Within r²SCAN+U, monoclinic Ba₂CaBi₂CuF₁₄ (C2/c) is found to have a theoretical E_gap of 2.94 eV.

Within PBE0-1/3, rhombohedral CaAl₂ZrO₆ (R32) is found to have a theoretical E_gap of 6.85 eV.

Within HISS, monoclinic Al₂GaB₂P₅ (Cm) is found to have a theoretical E_gap of 1.50 eV.

monoclinic Ag₂AlTe₃ (Cc) was studied in r²SCAN+rVV10, where its theoretical E_gap equals 0.00 eV.

orthorhombic Na₃AlP₂ (Ibam) was studied in SCAN+rVV10, where its theoretical E_gap equals 1.85 eV.

tetragonal Fe₃VSe₄ (P4̄) was studied in HSE06, where its theoretical E_gap equals 1.62 eV.

FrMgCoF6 (Imma) was studied in HSE06, where its theoretical E_gap equals 4.16 eV.

Within HSE06, a (10-10) film of AuPd2InSn2 (about 12 Å thick (on the ordered crystal's own axes)) is found to have a theoretical E_gap of 0.00 eV.

Within HSE06, tetragonal RbMg₄Sb₃ (P4/mmm) is found to have a theoretical E_gap of 1.29 eV.

Within HSE06, tetragonal Ce₂MoO₆ (I4̄2m) (remark: doubtful) is found to have a theoretical E_gap of 0.91 eV.

Within HSE06, monoclinic Cs₂PrErSe₄ (P2/m) (remark: 4f levels left out) is found to have a theoretical E_gap of 2.53 eV.

tetragonal ordered CaIn₀.₈Al₀.₂ (P4/mmm) was studied in r²SCAN, where its theoretical E_gap equals 0.00 eV.

Within r²SCAN, tetragonal Au₅Bi₄ (I4/mmm) is found to have a theoretical E_gap of 0.00 eV.

Within r²SCAN, triclinic SrZrPbO₅ (P1̄) (in the unit cell of CaZrPbO₅) is found to have a theoretical E_gap of 1.96 eV.

Within HSE06+D3, rhombohedral silver(I) cyanide (R3m) is found to have a theoretical E_gap of 4.37 eV.

tetragonal LiBe₂GaSe₄ (I4̄) was studied in r²SCAN, where its theoretical E_gap equals 2.56 eV.

Mg2Ge2PBi3 (C2) (+4.5% shear strain between [001] and [010]) was studied in M11 (remark: doubtful), where its theoretical E_gap equals 3.77 eV.

ScPd (Pm-3m) was studied in r²SCAN, where its theoretical E_gap equals 0.00 eV. Experimentally, ScPd (Pm-3m) has a band gap of 0 eV (CsCl type, a metal, no gap).

monoclinic Ag₂TiV₂Te₆ (C2/m) was studied in HSE06, where its theoretical E_gap equals 0.00 eV.

Within DSH, B3N2As (I-4m2) (-2.4% uniaxial strain along [001]) is found to have a theoretical E_gap of 1.84 eV.

cubic BaSrHfSnO₆ (F4̄3m) was studied in HSE06, where its theoretical E_gap equals 5.81 eV.

The (010) surface plane of monoclinic Cd₂ZnS₂Te (Cm) (thickness t = 6.2 Å) was studied in LDA, where its theoretical E_gap equals 1.68 eV.

trigonal Li₂Pb₂S₃ (P3̄m1) was studied in G0W0 with spin-orbit coupling, where its theoretical E_gap equals 1.55 eV.

Within r²SCAN, cubic TbCu₄In (F4̄3m) (remark: 4f levels left out) is found to have a theoretical E_gap of 0.00 eV.

rhombohedral LaZr₂Fe₉ (R3̄m) was studied in r²SCAN, where its theoretical E_gap equals 0.00 eV.

tetragonal LaNd₂SnO (P4/mmm) ((001) biaxial strain, ε = -2%) was studied in HISS, where its theoretical E_gap equals 0.00 eV.

Zn2SiTe4 (I-42m) was studied in r²SCAN+rVV10, where its theoretical E_gap equals 1.54 eV.

Within HSE06, orthorhombic MgZn₄S₃Te₂ (Imm2) (+2% [100] uniaxial strain) is found to have a theoretical E_gap of 2.09 eV.

Within HSE06, Sc4PtIr3 (I4/mmm) is found to have a theoretical E_gap of 0.00 eV.

Within HSE06, BaAgTeF (P4/nmm) is found to have a theoretical E_gap of 2.52 eV.

Within HSE06, monoclinic K₂CuUCl₈ (P2/m) is found to have a theoretical E_gap of 1.18 eV.

InGaN2 (P3m1) (-3% uniaxial strain along [0001]) was studied in PBEsol, where its theoretical E_gap equals 0.46 eV. Experimentally, In0.5Ga0.5N (alloy, wurtzite, P63mc) has a band gap of 1.75 eV (film, 295 K, optical absorption).